Simulation summary

When HfNiSi (space group Pnma) is calculated with r2SCAN, the formation energy from the elements is -0.91 eV per atom. We ran MACE-MPA-0 (machine-learned potential) on Hg4ZnS4Se (space group R3m) and found that its formation energy from the elements is -0.26 eV per atom. When Rb2BaNpTe4 (space group P2/m) is calculated with r2SCAN+rVV10, the formation energy from the elements is -1.44 eV per atom. We ran r2SCAN on MgNaN (space group Ama2) (remark: doubtful) and found that its formation energy from the elements is -0.07 eV per atom. We ran r2SCAN on AgBiMo2O8 (space group I-4) and found that its formation energy from the elements is -1.76 eV per atom. We ran vdW-DF3-opt1 on LiAg2NbSeS3 (space group Cm) and found that its formation energy from the elements is -0.72 eV per atom. We ran r2SCAN on GaTaF6 (space group Fm-3m) and found that its formation energy from the elements is -3.04 eV per atom. We ran r2SCAN on GaAmTeO6 (space group P-31c) and found that its formation energy from the elements is -2.05 eV per atom. We ran r2SCAN+rVV10 on SrAg2Te2 (space group P-3m1) and found that its formation energy from the elements is -0.84 eV per atom. We ran HSE06 on ordered BiOCl0.5Br0.5 (space group P4mm) (remark: doubtful: it relaxed to a cell whose proportions differ from the given one's by over 8%) and found that its formation energy from the elements is -1.21 eV per atom. When Mg3In5 (space group Cm) is calculated with r2SCAN, the formation energy from the elements is -0.05 eV per atom. We ran r2SCAN on Dy2Sn2O7 (space group Fd-3m) and found that its formation energy from the elements is -2.87 eV per atom. As measured, it has a formation enthalpy of -3072 kJ/mol (drop solution calorimetry with the oxides' enthalpies). When Hf4GaS8 (space group F-43m) is calculated with PET-OMat-S (machine-learned potential), the formation energy from the elements is -1.40 eV per atom. When ordered Cs0.5Na2.5Au (space group Immm) is calculated with r2SCAN, the formation energy from the elements is -0.20 eV per atom. We ran r2SCAN+rVV10 on SiSe (space group Cmc21) and found that its formation energy from the elements is -0.33 eV per atom. We ran LDA on C12H24P2Te2 (space group P-1) (remark: doubtful: it includes the strain energy of another functional's geometry) and found that its formation energy from the elements is -0.15 eV per atom.